Calculated properties

r²SCAN+rVV10 predicts that the strontium europium manganese selenide SrEuMnSe3 (space group Cmcm, orthorhombic) has a mean Bader charge (Sr) of 1.53 e, a mean Bader charge (Eu) of 1.45 e, a mean Bader charge (Mn) of 0.95 e and a mean Bader charge (Se) of -1.31 e. DFT-PBEsol predicts that SrSnWO6 (space group P312) has a volume of 14.4 Å³ per atom. r²SCAN with HSE06 band edges gives N on O's site in CaO2 (space group C2/c) (in equilibrium with the phases into which the crystal would decompose) a formation energy with Fermi level at valence band top (charge +1) of 2.26 eV, a formation energy with Fermi level at valence band top (charge 0) of 3.58 eV and a formation energy with Fermi level at valence band top (charge -1) of 6.55 eV. r²SCAN+rVV10 predicts that a neutral missing Cd atom in Cd3Se2S (space group Cc, monoclinic) (at the Cd-rich extreme) has a defect formation energy of 3.74 eV. DFT-PBEsol gives the Mn-Pt compound Mn3Pt (space group P-4m2, tetragonal) (uniaxially strained by -0.8% along [100]) a volume of 12.6 Å³ per atom. Experimentally, unstrained Mn3Pt (Pm-3m) has a volume of 14.08 Å³/atom (diffraction). DD-RSH-CAM predicts that MgGeP2 (space group I-42d, tetragonal) (at a pressure of 3 GPa) has a calculated band gap of 2.00 eV. In experiments on MgGeP2 (sphalerite, F-43m) at ambient pressure, the band gap is 2.0 eV. DFT-r2SCAN predicts that the F 1s XPS peak of K3NpO2F5 (space group I4_1/a, tetragonal) (reference: LiF, in space group 225) has a binding energy shift of 1.12 eV, an initial state part of the shift of 2.28 eV and a screening part of the shift of -1.16 eV. DFT-r2SCAN gives Mn3Ni2Pt3 (space group Immm) an elastic constant (C44) of 115 GPa, an elastic constant (C55) of 113 GPa and an elastic constant (C66) of 110 GPa.